TiCr5 (C2/m, No. 12), -2.4% equibiaxial strain in (010), other strain components zero | DFT-PBEsol (remark: without LO-TO splitting) | highest zone-center phonon: 391 cm-1
Cu3Au-type NbIr3, +3% axial strain in the [110] direction | DFT-HSE06 (remark: without LO-TO splitting) | highest zone-center phonon: 186 cm-1
Sc2RuPd (P4/mmm, No. 123) | DFT-PBEsol (remark: without LO-TO splitting) | highest zone-center phonon: 325 cm-1
Nb3WPt4Si4 (Pm) | PET-OMat-S (machine-learned potential) (remark: without LO-TO splitting) | highest zone-center phonon: 417 cm-1
MgGeP2 (magnesium germanium phosphide) (I-42d, No. 122) | DFT-r2SCAN (remark: without LO-TO splitting) | highest zone-center phonon: 389 cm-1
Ir5Ni (P4/mmm, No. 123), +2% equibiaxial strain in (110), other strain components zero | DFT-PBEsol (remark: without LO-TO splitting) | highest zone-center phonon: 221 cm-1
Ag3AuSn2 (P-3m1, No. 164) | PET-OMat-S (machine-learned potential) (remark: without LO-TO splitting) | highest zone-center phonon: 119 cm-1
Sr2BiI (R-3m, No. 166) | DFT-PBEsol (remark: without LO-TO splitting) | highest zone-center phonon: 131 cm-1
SnPtSe4 (Imma, No. 74) | PET-MAD-S 1.6 (machine-learned potential) (remark: without LO-TO splitting) | highest zone-center phonon: 217 cm-1
Cu2SnTe3 (Imm2) | DFT-PBEsol (remark: without LO-TO splitting) | highest zone-center phonon: 184 cm-1
La2RuSe (P4/mmm, No. 123) | MACE-MPA-0 (machine-learned potential) (remark: without LO-TO splitting) | highest zone-center phonon: 171 cm-1
SnV2O6 (C2/c, No. 15) | DFT-r2SCAN (remark: without LO-TO splitting) | highest zone-center phonon: 907 cm-1
Ag2HgGeS4 (I-42m, No. 121) | DFT-r2SCAN (remark: without LO-TO splitting) | highest zone-center phonon: 371 cm-1
HgZn3S2Se2 (Pm), +3% uniaxial strain along [100] | DFT-r2SCAN (remark: without LO-TO splitting) | highest zone-center phonon: 312 cm-1
ScSiTe3 (P-31m) | rev-vdW-DF2 (remark: without LO-TO splitting) | highest zone-center phonon: 497 cm-1
MnI2 (P-3m1) | r2SCAN+U+rVV10 (remark: without LO-TO splitting) | highest zone-center phonon: 185 cm-1
MoAu2 (P6/mmm, No. 191) | MACE-MPA-0 (machine-learned potential) (remark: without LO-TO splitting) | highest zone-center phonon: 164 cm-1
double perovskite Ca2CrTaO6 | r2SCAN+U (remark: without LO-TO splitting) | highest zone-center phonon: 829 cm-1
Pt3TeS2Se3 (Cm, No. 8) | rVV10 (remark: without LO-TO splitting) | highest zone-center phonon: 291 cm-1
Ga4N2PSb (Cm) | DFT-PBEsol (remark: without LO-TO splitting) | highest zone-center phonon: 659 cm-1
rock-salt GaTe (Fm-3m), -3% uniaxial strain along [111] | optB88-vdW (remark: without LO-TO splitting) | highest zone-center phonon: 83 cm-1 [experimental value: unstrained GaTe (monoclinic, C2/m): highest zone-centre phonon 283.8 cm⁻¹ (angle-resolved polarized Raman)]
BaPbZnO2Br2 (Cm) | DFT-PBEsol (remark: without LO-TO splitting) | highest zone-center phonon: 626 cm-1
Sc5Hf3N8 (R-3m, No. 166) | DFT-r2SCAN (remark: without LO-TO splitting) | highest zone-center phonon: 618 cm-1
TaWRu4Ag2 (C2/m, No. 12) | PET-MAD-S 1.6 (machine-learned potential) (remark: without LO-TO splitting) | highest zone-center phonon: 251 cm-1
RuIn3 (P4_2/mnm, No. 136), +2% equibiaxial strain in (110), other strain components zero | PET-OMAD-S+D3(BJ) (machine-learned potential) (remark: without LO-TO splitting) | highest zone-center phonon: 251 cm-1
HgZn2Te3 (P3m1, No. 156) | Stillinger-Weber (force field) (remark: without LO-TO splitting) | highest zone-center phonon: 271 cm-1
Zn2La3YO8 (Amm2, No. 38) | MACE-MPA-0 (machine-learned potential) (remark: without LO-TO splitting) | highest zone-center phonon: 698 cm-1
Mn5Co (P-62m, No. 189) | DFT-PBEsol (remark: without LO-TO splitting) | highest zone-center phonon: 298 cm-1
Ba4SiGeS4Se4 (Pm), +0.75% uniaxial strain along [010] | DFT-PBEsol (remark: without LO-TO splitting) | highest zone-center phonon: 510 cm-1
C2H10N2O5 (P21212), at 8 GPa | r2SCAN+D3(BJ) (remark: without LO-TO splitting) | highest zone-center phonon: 3329 cm-1
Ba2Sr(BO3)2 (C2/m) | DFT-r2SCAN (remark: without LO-TO splitting) | highest zone-center phonon: 1230 cm-1
Ta2Pd (I4/mmm) | DFT-PBEsol (remark: without LO-TO splitting) | highest zone-center phonon: 174 cm-1